First-principles data

Heusler MnRu2Sn by DFT-r2SCAN (remark: not the ground state) → density of states within about 0.2 eV of the Fermi energy 0.788 states/eV per atom, mean magnitude of the group velocity on the Fermi surface 3.091 10⁵ m/s, electron spin polarization in an energy window around EF 83.83 %, largest local magnetic moment (spin contribution) 3.607 μB [measured: ordered moment = 3.4 μB (for Mn, 15 K, neutron powder diffraction)]
quaternary Heusler TiFeCoSn by OFR2 → density of states within about 0.2 eV of the Fermi energy 0.569 states/eV per atom, mean magnitude of the group velocity on the Fermi surface 2.603 10⁵ m/s, electron spin polarization in an energy window around EF 55.64 %, largest local magnetic moment (spin contribution) 1.009 μB
Ca3 Cu4 Si2 (010) (C2/m), 4.0 Å film by AM05 → density of states within about 0.2 eV of the Fermi energy 0.538 states/eV per atom
Hf2 S1 (P63/mmc) by WC (remark: doubtful) → density of states within about 0.2 eV of the Fermi energy 0.472 states/eV per atom